Computed values

hybrid DFT (HSE06) gives a H interstitial in hexagonal AsCuSr [P63/mmc] an ε(0/-) − E_v of 0.00 eV and an E_c − ε(0/-) of 0.54 eV. Experiment gives ReCl3 (R-3m) a volume of 26.13 Å³/atom (diffraction). HSEsol predicts that rhombohedral trirhenium nonachloride [R-3m] (remark: it relaxed far from the starting structure) has an average volume per atom of 28.5 A^3/atom. r²SCAN+rVV10 gives monoclinic F6PtTi [C2/m] a Ti-site V_zz of -11.3 ×10²¹ V/m², an EFG asymmetry parameter η at the Ti site of 0.08, a modulus of the titanium nuclear quadrupole coupling e²Qq/h of 67.7 MHz and a Ti NQR frequency ν_NQR (highest line) of 14.5 MHz. Boltzmann equation in r²SCAN gives tetragonal CdMgSe4Zn2 [I-42m] a r2SCAN BTE coherent share of κ_lat at 300 K of 1.79 %, a κ_ph anisotropy ratio (max/min, 300 K, r2SCAN-BTE) of 1.09, a lattice thermal conductivity along the least conductive direction at 300 K (r2SCAN) of 7.00 W m-1 K-1, a ⟨Γ/ω⟩ (phonon BTE, r2SCAN, 300 K) of 1.02 % and an isotropic average of the lattice thermal conductivity tensor at 300 K (Boltzmann transport, r2SCAN meta-GGA) of 7.42 W m-1 K-1. r²SCAN+U gives orthorhombic GaMgO4V [Imma] a Ga–O nearest-neighbor distance of 1.86 angstrom, a V–O nearest-neighbor distance of 1.98 angstrom and a Mg–O nearest-neighbor distance of 2.05 angstrom. DFT (r2SCAN) gives Co2ZnSi2 [P4/mbm] a density of 6.951 g/cm^3, an average nearest-neighbor distance ⟨d_NN⟩ of 2.384 angstrom, an a-axis length of 6.682 angstrom, a c-axis lattice parameter of 2.562 angstrom and an average distance from the Zn site to its 14 nearest neighbors of 2.728 angstrom. r²SCAN+rVV10 predicts that the (010) facet of monoclinic AgGaSeTe [Cc] (top layer GaSe, then AgTe) has a surface energy per unit area of 0.43 J/m2. DFT (r2SCAN) gives rhombohedral Ag4GeP10 [R3m] an electron occupation of the 3p subshell per phosphorus atom of 3.5 and a band center ε_3p − E_F of occupied P states of -4.52 eV. r²SCAN+rVV10 with HSE06 band edges gives a Cd-site vacancy in orthorhombic Cd4SeTe3 [Pmm2] (site 1a at 0 0 0, in the growth that favours it most) (remark: further charges may be stable) a formation energy E_f of the defect with charge +3 for a Fermi level at the top of the valence band of 1.71 eV, a formation energy E_f of the defect with charge +2 for a Fermi level at the top of the valence band of 1.49 eV, a formation energy E_f of the defect with charge 0 for a Fermi level at the top of the valence band of 1.73 eV, a formation energy E_f of the defect with charge -1 for a Fermi level at the top of the valence band of 2.06 eV and a formation energy E_f of the defect with charge -2 for a Fermi level at the top of the valence band of 2.71 eV. r²SCAN+rVV10 shifted to the HSE06 gap gives K2Tl2P2S6 [C2/m] a n(0) of 2.24, an ε_inf of 5.04, a refractive index n (λ = 589 nm) of 2.36, a long-wavelength birefringence of 0.138, a birefringence at 589 nm of 0.176 and a V_d of 14. r²SCAN+SOC gives rhombohedral MgSe2Te3Zn4 [R3m] (remark: doubtful: it includes the strain energy of another functional's geometry) an enthalpy of formation of -0.77 eV atom⁻¹. hybrid DFT (HSE06) gives the (001) surface of MgP4 [P21/c] (ending in half a plane of Mg over P, from the bulk band edges) a surface electron affinity (EA) of 3.75 eV. DFT (r2SCAN) gives HfNbMn [I4mm] a Hf 5d PDOS at E_F (states/eV/Hf atom) of 0.62, a Nb 4d PDOS at E_F (states/eV/Nb atom) of 0.68 and a Mn 3d PDOS at E_F (states/eV/Mn atom) of 0.77. CHGNet 0.3.0 (machine-learned potential) predicts that rhombohedral AlAs2B [R3m] (at 5 GPa) has a lowest zone-centre optic mode frequency (negative when imaginary) of 47.69 cm-1. r²SCAN with HSE06 band edges gives C on P's site in BeP2 [C2/c] (site 8f at 0.17 0.06 0.92, in the growth that favours it most) a formation energy E_f of the defect with charge 0 for a Fermi level at the top of the valence band of 2.24 eV and a formation energy E_f of the defect with charge -1 for a Fermi level at the top of the valence band of 2.46 eV. DFT (r2SCAN) predicts that hexagonal N6Ta5 [P63/mcm] has an average on-site IFC (Ta) of 342 N/m and an average on-site IFC (N) of 264 N/m. DFT (r2SCAN) gives orthorhombic GaPt5 [Cmmm] a mean Bader atomic volume of platinum of 16.1 Å3 and a mean Bader atomic volume of gallium of 10.0 Å3. MACE-MPA-0 (machine-learned potential) predicts that tetragonal Ag2CoS4Sn [I-4] (+0.5% biaxial strain in the (001) plane) has an average volume per atom of 22.9 A^3/atom. r²SCAN+U gives orthorhombic F6KNiSc [Imma] a Ni–F nearest-neighbor distance of 1.95 angstrom, a Sc–F nearest-neighbor distance of 2.00 angstrom and a K–F nearest-neighbor distance of 2.59 angstrom. r²SCAN+rVV10 gives Imm2 Cu2GeTe3(101) on P63/mmc MoTe2(0001) (remark: this method failed a lab check: work of separation) an ideal work of separation of 0.471 J/m2. hybrid DFT (HSE06) gives hexagonal FrI3V [P63/mmc] a calculated band gap of 3.69 eV. DFT (r2SCAN) gives tetragonal Ir5Sn7 [I4mm] a shear modulus μ of 67.9 GPa, a Young's modulus of 178 GPa, a Poisson's ratio σ of 0.31, a density of 12.4 g/cm^3, a B of 155 GPa and a universal anisotropy index A^U of 0.24. DFT (r2SCAN) predicts that orthorhombic MgScSnZn [Pmmm] has an elastic modulus c44 of 54.2 GPa, an elastic modulus c55 of 54.9 GPa and an elastic modulus c66 of 59.4 GPa. hybrid DFT (HSE06) gives AgScF6 [Fm-3m] a calculated band gap of 3.18 eV.